Computed values

With r2SCAN meta-GGA, we obtain for tetragonal ScHfZnAl (P4mm) (remark: metallic, and in good metals electrons carry most of the heat) a K/μ of 2.25, a longitudinal elastic wave velocity (vl) of 4.74 km/s, a sound velocity vT (shear mode) of 2.50 km/s, a mean acoustic wave velocity of 2.80 km/s, a Debye temperature (ΘD) of 316 K and a κph,min of 0.78 W/mK. With r2SCAN meta-GGA, we obtain for the 119Sn Mössbauer resonance in monoclinic Ca2PdSnO6 (P21/c) a δIS (Sn, rel. to CaSnO3 or SnO2) of 0.20 mm/s, an electric quadrupole splitting at the tin nucleus of 0.18 mm/s, a Vzz at the Sn nucleus of -2.13 ×10²¹ V/m² and an EFG asymmetry parameter η at the Sn site of 0.31. With r2SCAN meta-GGA, we obtain for tetragonal TiCoBe2 (I4/mmm) a highest magnetic moment on any atom of 1.07 μ_B, a μ0M of 0.00 T, an absolute value of the spin polarization at EF of 0.00 % and an energy of the lowest non-ferromagnetic order relative to the ferromagnetic state of -36.7 meV per magnetic atom. With r2SCAN meta-GGA, we obtain for tetragonal TaTe4 (P4/mcc) (+1.6% uniaxial strain along [001], other dimensions held) a lowest Γ-point phonon frequency excluding acoustic modes (imaginary reported as negative) of 32.47 cm⁻¹. Calculations on a GaS(0001) [P63/mmc]/ZrO2(111) [Fm-3m] stack with r2SCAN+rVV10 yield a W_sep of 0.465 J/m², a shortest interfacial contact distance of 3.26 Å and an interface dipole potential of -0.673 eV. With r2SCAN+rVV10, we obtain for triclinic C8H12Cl6N6O2Sn (P-1) an effective hole mass mh parallel to [110] of 2.9 mₑ and a hole effective mass at 15° from [1−11] of 11 mₑ. With r2SCAN with HSE06 band edges, we obtain for Se on As's site in Ti2Ru3As2 (R3m) (site 3a at 0 0 0.74, in the growth that favours it most) (remark: further charges may be stable) a formation energy for EF in the middle of the band gap of 1.48 eV. Calculations on a Na vacancy in monoclinic Na8Ga2O7 (P21/c) (site 4e at 0.16 0.5 0.48) with r2SCAN with HSE06 band edges (remark: further charges may be stable) yield a zero-phonon transition energy for electron capture by the q = 0 defect of 2.34 eV, a relaxation energy E_rel (electron capture, initial charge 0) of 1.17 eV, an average phonon energy for electron capture in charge state 0 of 48 meV, a lower-bound estimate of the Huang–Rhys parameter S for electron trapping in charge state 0 of 24.7, a classical barrier for electron capture by multiphonon emission at a center of charge 0 of 0.29 eV and an emission maximum assuming radiative electron capture by a center of charge 0 of 1.16 eV. Calculations on triclinic C21H16OS (P-1) with r2SCAN+rVV10 yield a S 3p PDOS per atom integrated over occupied states of 4.0 and an occupied S 3p band centre relative to the VBM of -2.70 eV. With r2SCAN with HSE06 band edges, we obtain for LuSi on Si(111), with segregated O (remark: this method failed its lab check) a barrier height ΦBn of 0.47 eV and a barrier height ΦBp of 0.65 eV. Calculations on positive charge carriers (holes) in rhombohedral SrAg4Sb2 (R-3m) with r2SCAN+SOC (remark: The undoped crystal's own electrons and holes change the coefficient by 10 μV/K or more up to 10²¹ per cm³ at 300 K, up to 10²¹ at 600 K and up to 10²¹ at 900 K, and the second set's often at heavier doping and lower temperature too. Those values, of which some even have their sign reversed, hang on the overlap, and on giving electrons and holes the same relaxation time. r2SCAN can close a real gap. HSE06 gives these bands no gap) yield a thermoelectric power (TEP) at 900 K with doping of 1e+18 per cubic centimetre of -28 μV/K, a thermoelectric power (TEP) at 900 K with doping of 1e+19 per cubic centimetre of -28 μV/K, a thermoelectric power (TEP) at 900 K with doping of 1e+20 per cubic centimetre of -26 μV/K and a thermoelectric power (TEP) at 900 K with doping of 1e+21 per cubic centimetre of 5 μV/K. With r2SCAN+U, we obtain for orthorhombic Mg3FeO4 (Fmmm) a Vzz at the Fe nucleus of 19.1 ×10²¹ V/m² and an EFG asymmetry parameter η at the Fe site of 0.21. With r2SCAN meta-GGA, we obtain for rhombohedral Y3HfNi8 (R3m) an absorptive part of the interband relative permittivity at 0.5 eV of 62, an absorptive part of the interband relative permittivity at 0.75 eV of 85, an absorptive part of the interband relative permittivity at 1 eV of 46, an absorptive part of the interband relative permittivity at 1.25 eV of 36, an absorptive part of the interband relative permittivity at 1.5 eV of 37 and an absorptive part of the interband relative permittivity at 2 eV of 26. Calculations on the (11-20) surface plane of trigonal Sn3Ge4C (P3m1) (10.1 Å film) with r2SCAN meta-GGA yield a theoretical electronic band gap of 0.0 eV. Calculations on wurtzite ZnS (P63mc) with r2SCAN meta-GGA yield an electron effective mass mn* (density of states) of 0.20 mₑ, a Nc at 300 K of 2.3e+18 cm^-3, a spacing of the two lowest CBs of 0.74 eV, a valence-band hole effective mass of 1.1 mₑ, a density-of-states mass md* for holes of 1.7 mₑ and a NV (300 K) of 5.7e+19 cm^-3. In the lab, ZnS (P63mc) shows a hole mass of 0.49 m_e (in the basal plane, top). With r2SCAN meta-GGA, we obtain for the Cl-Ge pair (Cl_O–Ge_Al) in sapphire (Al2O3) a metastable (2+/+) thermodynamic transition level above the valence band edge of 4.10 eV and a metastable (+/0) thermodynamic transition level above the valence band edge of 3.73 eV.